Computed values

tetragonal ordered GaSb0.5As0.5 (space group I-42d, tetragonal) was studied in r²SCAN+rVV10, where its thermal expansion at 300 K (a) equals 6.1 ppm/K, its thermal expansion at 300 K (b) equals 6.1 ppm/K and its thermal expansion at 300 K (c) equals 6.7 ppm/K.

C49 TiSi2 (space group Cmcm, orthorhombic) was studied in r²SCAN, where its thermal expansion at 300 K (a) equals 10.0 ppm/K, its thermal expansion at 300 K (b) equals 11.9 ppm/K and its thermal expansion at 300 K (c) equals 6.4 ppm/K. Measurements on TiSi2 (C49, Cmcm) find a linear thermal expansion coefficient of 10.9 10⁻⁶/K (343 to 643 K, from film stress on Si and sapphire substrates, substrate curvature). Measurements on TiSi2 (Cmcm) find a linear thermal expansion coefficient of 10.9 10⁻⁶/K (film, 295 to 648 K, in situ substrate curvature on heating).

Within r²SCAN, hexagonal La2O2S is found to have a thermal expansion at 300 K (a) of 9.1 ppm/K, a thermal expansion at 300 K (b) of 9.1 ppm/K and a thermal expansion at 300 K (c) of 10.0 ppm/K. In the lab, it shows a linear thermal expansion coefficient of 3 10⁻⁶/K (hexagonal, single crystal, in the basal plane) and a linear thermal expansion coefficient of 6 10⁻⁶/K (hexagonal, single crystal, along c).

hexagonal Ti3Al (space group P6_3/mmc, hexagonal) was studied in r²SCAN, where its thermal expansion at 300 K (a) equals 9.0 ppm/K, its thermal expansion at 300 K (b) equals 9.0 ppm/K and its thermal expansion at 300 K (c) equals 6.9 ppm/K. Experimentally, it has a linear thermal expansion coefficient of 12 10⁻⁶/K (D0_19) and a linear thermal expansion coefficient of 12 10⁻⁶/K (296 to 1273 K).

Within r²SCAN, FeCoP (space group Pnma) is found to have a thermal expansion at 300 K (a) of 30.0 ppm/K, a thermal expansion at 300 K (b) of 5.2 ppm/K and a thermal expansion at 300 K (c) of 8.7 ppm/K.